Computed values

## Nb2Co (I4/mcm), under biaxial strain of -1.5% in the (110) plane
HSE06 results
remark: without LO-TO splitting
highest zone-center phonon frequency: 336 cm-1

## ScF3 (R-3c)
OFR2 results
volume: 15.1 Å³/atom
expt.: ScF3 (Pm-3m): volume = 16.15 Å³/atom (300 K, diffraction)

## WRu3 (P6_3/mmc)
r²SCAN results
highest mode slope: 1.9 cm-1/GPa
highest mode Gruneisen parameter: 2.48
least Gruneisen parameter of modes from 50 cm-1: 1.9
bulk modulus: 333 GPa

## LaCoNi2 (R-3m)
r²SCAN results
quadrupole coupling size (Co): 38.5 MHz
highest NQR line (Co): 8.26 MHz
field gradient Vzz (Ni): 4.39 ×10²¹ V/m²
field gradient's asymmetry (Ni): 0.00
quadrupole coupling size (Ni): 17.2 MHz
highest NQR line (Ni): 8.59 MHz

## Y2Co2SiC (Immm)
r²SCAN results
mean Bader charge (Y): 1.72 e
mean Bader charge (Co): -0.70 e
mean Bader charge (Si): -0.42 e
mean Bader charge (C): -1.63 e

## LaAl2CmO6 (Imm2)
r²SCAN results
effective density of valence states at 300 K: 2.2e+19 per cm³
distance to the next valence band of its spin: 0.12 eV
distance to the valence top of the other spin: 0.70 eV

## NaInCl4 (I-4)
QSGW results
calculated band gap: 7.84 eV

## Ba3LaRh2O9 (P-3m1)
r²SCAN results
calculated band gap: 0.00 eV

## Hf3CN (R3m)
OFR2 results
density of states within about 0.2 eV of the Fermi level: 0.593 states/eV per atom

## Er2SbSe (R-3m)
r²SCAN results
volume: 27.9 Å³/atom

## B2 RuAl (Pm-3m)
HSE06+D3 results
volume: 12.6 Å³/atom
expt.: volume = 13.39 Å³/atom (diffraction)

## MgPd8Zn2 (C2/m)
r²SCAN results
states at the Fermi level per eV per atom of its element (Pd 4d): 0.50
states at the Fermi level per eV per atom of its element (Zn 3d): 0.006

## MgBe2P2 (P-3m1), calculated at 600 K
r²SCAN results
frequency below which heat is carried (50%): 142 cm-1
frequency below which heat is carried (90%): 282 cm-1

## Y3Ti2Al9 (Immm)
r²SCAN results
remark: metallic, and in good metals electrons carry most of the heat
bulk over shear modulus: 1.44
longitudinal sound speed: 6.78 km/s
transverse sound speed: 4.07 km/s
mean sound speed: 4.51 km/s
Debye temperature: 497 K
minimum lattice thermal conductivity: 1.1 W/(m K)

## BaIrPdO6 (P312), -0.8% biaxial strain in the (0001) plane
LDA results
density of states within about 0.2 eV of the Fermi level: 0.587 states/eV per atom
spin polarisation near the Fermi level: 6.78 %
largest spin moment on one atom: 1.065 μB

## Pd3CuAu4 (C2/m)
r²SCAN results
width of hyperbolic range: 0.00 eV
mean interband ε2 from 800 to 2500 nm: 23

## C11H9FN2O3 (P-1)
r2SCAN+rVV10 results
electron density of states mass: 7.6 m_e
effective density of conduction states at 300 K: 5.2e+20 per cm³
distance to the next conduction band: 0.03 eV
hole mass: 14 m_e
hole density of states mass: 10 m_e
effective density of valence states at 300 K: 8.4e+20 per cm³

## TiNbAu (P4/nmm)
r²SCAN results
resistivity from phonons at 300 K (in the basal plane): 23.31 μΩ cm
resistivity from phonons at 300 K (along c): 45.49 μΩ cm
electron-phonon coupling constant λ: 0.605
electrons' mean free path at 300 K: 3.824 nm

## VOF2 (P2)
r2SCAN+U results
Neel temperature: 13 K
mean field temperature: 23 K
Curie Weiss temperature: -7.4 K
magnon bandwidth: 17 meV
fastest magnon speed: 3.6 km/s
slowest magnon speed: 1.0 km/s

## In2ZrBr6 (P4/mnc), holes
HSE06 + spin-orbit coupling results
Seebeck coefficient at 300 K (doping 1e+18 per cm³): 586 μV/K
Seebeck coefficient at 300 K (doping 1e+19 per cm³): 389 μV/K
Seebeck coefficient at 300 K (doping 1e+20 per cm³): 199 μV/K
Seebeck coefficient at 300 K (doping 1e+21 per cm³): 50 μV/K

## Ag2MgSiTe4 (I-42m)
r2SCAN and r2SCAN+rVV10 results
static dielectric constant: 9.8

## TaFe2In (Fm-3m)
PBEsol results
lowest optical phonon at the zone centre (negative if imaginary): 166.4 cm⁻¹

## Al3B3N5Sb (Cm)
r²SCAN results
remark: doubtful: the k-mesh, or the interpolation on it, may be too coarse
density of states within about 0.4 eV of the Fermi level: 0.138 states/eV per atom

## Sr3Al3NbSi2O14 (P321)
r²SCAN results
mean electron effective mass: 5.90 m_e

## Sr2InGa2 (P4/mbm)
r²SCAN results
reflectance (450 nm): 51 %
reflectance (550 nm): 56 %
reflectance (633 nm): 56 %
reflectance (650 nm): 57 %

## Ca3AlN3 (P2_1/c), aluminum-on-nitrogen antisite defect (Al_N), Wyckoff position 4e at (0.34, 0.07, 0.68)
r2SCAN with HSE06 band edges results
zero phonon line (electron capture at charge +4): 2.08 eV
relaxation energy (electron capture at charge +4): 0.62 eV
mean phonon energy (electron capture at charge +4): 55 meV
lower bound on the Huang Rhys factor (electron capture at charge +4): 11.4
classical barrier to nonradiative capture (electron capture at charge +4): 0.84 eV
emission peak if radiative (electron capture at charge +4): 1.45 eV

## Ti5Te (Cmmm)
r²SCAN results
net magnetic moment: 0.00 μB/atom

## ScPt (110)/tetragonal PbTiO3 (100)
r2SCAN+rVV10 results
remark: this method failed a lab check: work of separation
work of separation: 1.95 J/m²

## Ga5AlP3As3 (P3m1)
PBEsol results
volume: 21.4 Å³/atom

## ZnO (11-20)/BaO2 (001)
r2SCAN+rVV10 results
work of separation: 1.29 J/m²
shortest distance across: 2.10 Å
interface dipole: 1.77 eV

## Sc2AlSnC (P4/mmm)
r²SCAN results
permittivity at 633 nm (ε1): 2.9
permittivity at 633 nm (ε2): 21

## RhGaAl (I4mm)
r²SCAN results
volume: 14.0 Å³/atom